crystal, space group, case, experiment, method, result
Ba4MnO5, Pmmn, -, -, "a learned potential, harmonic, at constant volume, on a structure that the potential relaxed and DFT didn't", harmonic heat capacity at 298 K by a learned potential 227 J/(mol K)
B1 lead(II) selenide (PbSe), -, -, "linear thermal expansion coefficient 19.4 10⁻⁶/K (298 K), Grüneisen parameter 2 (powder, 298 K, thermodynamic), heat capacity 50 J/(mol K) (cubic, single crystal), standard entropy 24.5 cal/(mol K) (NaCl type, 298 K)", GGA-PBEsol, mean linear thermal expansion coefficient at 300 K 18.21 10⁻⁶/K; mean Grüneisen parameter at 300 K 2.051; heat capacity at constant pressure at 300 K 50.78 J/(mol K); entropy at 298.15 K 100.46 J/(mol K)
Na2HF, No. 123, -, -, GGA-PBE, mean linear thermal expansion coefficient at 300 K 36.62 10⁻⁶/K; mean Grüneisen parameter at 300 K 1.498; heat capacity at constant pressure at 300 K 83.16 J/(mol K); entropy at 298.15 K 93.72 J/(mol K)
NbRu2Al, No. 225, under 6 GPa pressure, -, PET-OMAD-S (machine-learned potential), lowest optical phonon at the zone centre (negative if imaginary) 217.3 cm⁻¹; mean linear thermal expansion coefficient at 300 K 5.867 10⁻⁶/K; mean Grüneisen parameter at 300 K 1.700; heat capacity at constant pressure at 300 K 90.20 J/(mol K); entropy at 298.15 K 98.44 J/(mol K)
LiTlI2, No. 140, element: Tl, -, "PBEsol, harmonic", ratio of the lowest phonon gap's upper edge to its lower (1 if there is no gap) by PBEsol 2.65; zero-point energy by PBEsol 19.0 meV per atom; vibrational entropy at 298 K by PBEsol 209.2 J/(mol K); harmonic heat capacity at 298 K by PBEsol 96.4 J/(mol K); mean frequency of Tl's vibrations by PBEsol 35 cm⁻¹; root-mean-square displacement of Tl along one axis at 298 K by PBEsol 0.215 Å
RbPbF3 (rubidium lead fluoride), No. 62, -, -, "PET-MAD, harmonic (on a structure that the potential relaxed and DFT didn't)", ratio of the lowest phonon gap's upper edge to its lower (1 if there is no gap) by a learned potential 1; zero-point energy by a learned potential 24.3 meV per atom; vibrational entropy at 298 K by a learned potential 213.0 J/(mol K); harmonic heat capacity at 298 K by a learned potential 119.0 J/(mol K)
Ruddlesden–Popper Sr3Ti2O7, -, -, -, "PET-MAD corrected by r2SCAN, by thermodynamic integration", melting point 1824 K; heat of fusion by a potential corrected by DFT 223 kJ/mol; change of volume on melting by a potential corrected by DFT 30.5 %
YSnGe, No. 63, element: Sn, -, "a learned potential, harmonic, at constant volume, on a structure that the potential relaxed and DFT didn't", harmonic heat capacity at 298 K by a learned potential 72.0 J/(mol K)
NaSnP, No. 186, -, -, PET-OMAD-S (machine-learned potential), lowest optical phonon at the zone centre (negative if imaginary) 35.10 cm⁻¹; mean linear thermal expansion coefficient at 300 K 25.46 10⁻⁶/K; thermal expansion coefficient across the c axis at 300 K 18.01 10⁻⁶/K; thermal expansion coefficient along the c axis at 300 K 40.38 10⁻⁶/K; mean Grüneisen parameter at 300 K 1.450; heat capacity at constant pressure at 300 K 72.72 J/(mol K)
HoIrGe2, No. 71, -, -, "PBEsol, quasi-harmonic to first order, at constant pressure, with the electrons' part, if any", heat capacity at constant pressure at 300 K by PBEsol 97.2 J/(mol K)
Hf3TaC4, No. 221, -, -, PET-OMAD-S (machine-learned potential), mean linear thermal expansion coefficient at 300 K 5.980 10⁻⁶/K; mean Grüneisen parameter at 300 K 1.725; heat capacity at constant pressure at 300 K 152.00 J/(mol K); entropy at 298.15 K 161.76 J/(mol K)
LaTc2Si2B, No. 123, -, -, "PBEsol, quasi-harmonic to first order, at constant pressure, with the electrons' part, if any", heat capacity at constant pressure at 300 K by PBEsol 130.2 J/(mol K)
YTlS2, No. 166, -, -, GGA-PBEsol, lowest optical phonon at the zone centre (negative if imaginary) 50.80 cm⁻¹; mean linear thermal expansion coefficient at 300 K 16.94 10⁻⁶/K; thermal expansion coefficient across the c axis at 300 K 12.50 10⁻⁶/K; thermal expansion coefficient along the c axis at 300 K 25.83 10⁻⁶/K; mean Grüneisen parameter at 300 K 1.670; heat capacity at constant pressure at 300 K 96.80 J/(mol K)
TaIrSn, No. 62, element: Sn, -, "a learned potential, harmonic, at constant volume, on a structure that the potential relaxed and DFT didn't", harmonic heat capacity at 298 K by a learned potential 72.0 J/(mol K)
Cd3HgS4, P-4m2, -, -, GGA-PBEsol, lowest optical phonon at the zone centre (negative if imaginary) 30.28 cm⁻¹; mean linear thermal expansion coefficient at 300 K 3.436 10⁻⁶/K; mean Grüneisen parameter at 300 K 0.409; heat capacity at constant pressure at 300 K 186.00 J/(mol K); entropy at 298.15 K 304.56 J/(mol K)
CaRu2Ge2, No. 139, -, -, GGA-PBEsol, lowest optical phonon at the zone centre (negative if imaginary) 115.8 cm⁻¹; mean linear thermal expansion coefficient at 300 K 8.638 10⁻⁶/K; mean Grüneisen parameter at 300 K 1.372; heat capacity at constant pressure at 300 K 119.05 J/(mol K); entropy at 298.15 K 157.35 J/(mol K)
bcc rubidium (Rb), -, under 2 GPa pressure, "Rb (Im-3m) at ambient pressure: Grüneisen parameter 1.48 (298 K, from expansion, compressibility and heat capacity), heat capacity 31.062 J/(mol K) (298.15 K), standard entropy 76.78 J/(mol K) (298.15 K); Rb (body-centered cubic, Im-3m) at ambient pressure: linear thermal expansion coefficient 90 10⁻⁶/K", PET-OMAD-S (machine-learned potential), mean linear thermal expansion coefficient at 300 K 6.264 10⁻⁶/K; mean Grüneisen parameter at 300 K 0.224; heat capacity at constant pressure at 300 K 24.86 J/(mol K); entropy at 298.15 K 66.02 J/(mol K)
Al3P2As, No. 156, -, -, GGA-PBEsol, heat capacity at constant pressure at 300 K 127.02 J/(mol K); entropy at 298.15 K 140.82 J/(mol K); long-wavelength refractive index (mean over directions) 2.950; birefringence (extraordinary less ordinary index) -0.001
ThPaPt2, No. 14, -, -, "PET-MAD, harmonic, on a structure that the potential relaxed and DFT didn't", ratio of the lowest phonon gap's upper edge to its lower (1 if there is no gap) by a learned potential 1; zero-point energy by a learned potential 16.4 meV per atom; vibrational entropy at 298 K by a learned potential 192.4 J/(mol K)
B2 AuZn, Pm-3m, -, "linear thermal expansion coefficient 16.4 10⁻⁶/K (293 K), heat capacity 52.6 J/(mol K) (298 K)", PET-OMAD-S (machine-learned potential), mean linear thermal expansion coefficient at 300 K 22.98 10⁻⁶/K; mean Grüneisen parameter at 300 K 3.391; heat capacity at constant pressure at 300 K 52.08 J/(mol K); entropy at 298.15 K 94.66 J/(mol K)
Li2ZnF4, No. 12, -, -, "PBEsol, harmonic", ratio of the lowest phonon gap's upper edge to its lower (1 if there is no gap) by PBEsol 1; zero-point energy by PBEsol 54.4 meV per atom; vibrational entropy at 298 K by PBEsol 158.2 J/(mol K)
Pt4SiH2, No. 139, element: H, -, "a learned potential, harmonic, at constant volume, on a structure that the potential relaxed and DFT didn't", harmonic heat capacity at 298 K by a learned potential 145.6 J/(mol K)
Ru2Ir, P-3m1, -, -, GGA-PBEsol, lowest optical phonon at the zone centre (negative if imaginary) 109.8 cm⁻¹; mean linear thermal expansion coefficient at 300 K 6.641 10⁻⁶/K; thermal expansion coefficient across the c axis at 300 K 6.828 10⁻⁶/K; thermal expansion coefficient along the c axis at 300 K 6.267 10⁻⁶/K; mean Grüneisen parameter at 300 K 2.428; heat capacity at constant pressure at 300 K 73.59 J/(mol K)
LiYS2, R-3m, -, -, GGA-PBEsol, mean linear thermal expansion coefficient at 300 K 20.86 10⁻⁶/K; mean Grüneisen parameter at 300 K 1.649; heat capacity at constant pressure at 300 K 94.52 J/(mol K); entropy at 298.15 K 113.64 J/(mol K)
YRh2Zn3, No. 28, element: Y, -, "r2SCAN, harmonic, at constant volume", harmonic heat capacity at 298 K by r2SCAN 142.2 J/(mol K)
LiLuO2, I41/amd, -, -, "PBEsol, harmonic", ratio of the lowest phonon gap's upper edge to its lower (1 if there is no gap) by PBEsol 1; zero-point energy by PBEsol 54.8 meV per atom; vibrational entropy at 298 K by PBEsol 92.4 J/(mol K)
NaLaSe2, R-3m, element: Na, -, "r2SCAN, harmonic, at constant volume", harmonic heat capacity at 298 K by r2SCAN 96.8 J/(mol K)
YBe4Al4P8, No. 164, -, -, "a learned potential, quasi-harmonic to first order, at constant pressure, on a structure that the potential relaxed and DFT didn't", heat capacity at constant pressure at 300 K by a learned potential 347 J/(mol K)
NaBiCu2Cl6, R-3, temperature: 300, -, "PET-OMAD, anharmonic (SCPH), at 300 K (on a structure that the potential relaxed and DFT didn't)", volume at 300 K by SCPH in a learned potential 25.43 Å³ per atom; vibrational entropy at 300 K by SCPH in a learned potential 424 J/(mol K)
RhO2, P42/mnm, "double counting: following, kelvin: 600", -, PBEsol+DMFT at 600 K, "magnetic ions' share of the states at the poorer edge of the gap by DMFT, taken as 0 if there is no gap or a wide band sets it 0.0 %; electronic heat capacity coefficient by DMFT 6.3 mJ/(mol K²)"
bcc lithium metal (Li), -, -, "heat capacity 24.77 J/(mol K) (bcc, 293.15 K), standard entropy 29.12 J/(mol K) (bcc, 298 K)", GGA-PBEsol, heat capacity at constant pressure at 300 K 23.45 J/(mol K); entropy at 298.15 K 27.25 J/(mol K)
MgZn2Te3, No. 119, -, -, GGA-PBEsol, lowest optical phonon at the zone centre (negative if imaginary) 44.09 cm⁻¹; mean linear thermal expansion coefficient at 300 K 6.880 10⁻⁶/K; mean Grüneisen parameter at 300 K 0.695; heat capacity at constant pressure at 300 K 143.70 J/(mol K); entropy at 298.15 K 242.58 J/(mol K)